{"formula": "EuLiSb", "sg": "P63/mmc", "xc": "r2SCAN+rVV10", "bulk elastic modulus [GPa]": 38}
{"formula": "Nb", "case": "6 GPa", "xc": "PET-OMAD-S (machine-learned potential)", "polycrystalline longitudinal sound velocity [km s⁻¹]": 4.703, "v_t (polycrystal) [km s⁻¹]": 1.665, "Debye temperature from elastic wave velocities [K]": 219.6, "experimental value": "Nb (Im-3m) at ambient pressure: longitudinal speed of sound 5068 m/s (293 K), transverse speed of sound 2092 m/s (293 K), Debye temperature 277 K (low-temperature limit)"}
{"formula": "Cr3NRh", "sg": "Pm-3m", "xc": "r2SCAN", "ρ [g/cm3]": 7.48, "decomposition energy ΔE_d (compound minus competing phases) [meV per atom]": 69, "atomization energy per atom [eV/atom]": 4.47, "density of states at the Fermi level [per eV per atom]": 0.74}
{"formula": "Na4Li2SnO5", "sg": "I4mm", "case": "(301) surface", "xc": "r2SCAN+rVV10", "E_surf [J m⁻²]": 1.1}
{"formula": "Sn", "sg": "Cmce", "xc": "PBE", "volume per atom [A^3/atom]": 32, "experimental value": "Sn (I41/amd): volume 27.06 Å³/atom (298 K, diffraction)"}
{"formula": "tetragonal InSe2Tl", "sg": "I4/mcm", "xc": "PBEsol", "elastic stiffness constant C33 [GPa]": 78.82, "elastic stiffness constant C44 [GPa]": 12.92, "ν (Hill average)": 0.288, "polycrystalline longitudinal sound velocity [km s⁻¹]": 2.615, "v_t (polycrystal) [km s⁻¹]": 1.426, "Debye temperature from elastic wave velocities [K]": 157.5, "experimental value": "C33 83.54 GPa (single crystal, ultrasonic pulse-echo overlap), C44 11.88 GPa (single crystal, ultrasonic pulse-echo overlap)"}
{"formula": "UFeNiSi2", "sg": "P4/nmm", "xc": "r2SCAN", "shear modulus μ [GPa]": 86, "Young's modulus [GPa]": 218}
{"formula": "zincblende BP", "sg": "F-43m", "case": "applied [110]–[001] shear of +3.38%", "xc": "GFN1-xTB (tight binding)", "hole conductivity effective mass (directional harmonic mean) [m_0]": 0.259, "E(ε) − E(0) [meV per atom]": 6.771, "shear stress τ [GPa]": 5.364}
{"formula": "CSi2Sn", "sg": "Fmm2", "xc": "rev-vdW-DF2", "bulk elastic modulus [GPa]": 90}
{"formula": "BaNi5Sb3", "sg": "Cmcm", "xc": "r2SCAN", "ρ [g/cm3]": 8.02, "decomposition energy ΔE_d (compound minus competing phases) [meV per atom]": 12, "atomization energy per atom [eV/atom]": 4.04, "density of states at the Fermi level [per eV per atom]": 0.55}
{"formula": "F5Rb3Sn", "sg": "I4cm", "xc": "PBE", "ρ [g/cm3]": 3.72, "atomization energy per atom [eV/atom]": 3.78}
{"formula": "tetragonal BiIO", "sg": "P4/nmm", "case": "gap: own, wavelength: 450, thickness: 500", "xc": "r2SCAN+rVV10", "computed absorption onset offset E_onset − E_g [eV]": 0.53, "computed E_P at the smallest direct gap [eV]": 0.00, "polarization-dependent absorption edge shift [eV]": 0.39, "optical absorption coefficient α at 450 nm [per μm]": 4.35, "theoretical maximum solar cell efficiency for a film 500 nm thick [%]": 11.2, "refractive index n (λ = 450 nm)": 3.44}
{"formula": "Cr2SSeTe4V", "case": "neutral vanadium-on-chromium antisite (6-fold site) in a sheet, calculated in a cell of 27 atoms", "xc": "PBEsol", "remark": "not the ground state; doubtful", "DOS within ~0.4 eV of E_F [states/eV per atom]": 0.655, "spin polarization near E_F [%]": 0.97, "net magnetic moment of the simulation cell (spin only) [μB]": 4.498, "maximum atom-resolved spin moment [μB]": 1.581}
{"formula": "AsNaS2", "sg": "P21/c", "case": "start: r²SCAN", "xc": "GW (G0W0@r2SCAN)", "computed band gap E_g [eV]": 2.5, "experimental value": "band gap 2.23 eV"}
{"formula": "BGa2InO6", "sg": "Pnma", "xc": "r2SCAN", "E_form [eV/atom]": -2.1}
{"formula": "Ba2ClCsGeS4", "sg": "P21/c", "xc": "r2SCAN+rVV10", "remark": "without LO-TO splitting", "highest optical phonon frequency at Γ [cm⁻¹]": 405}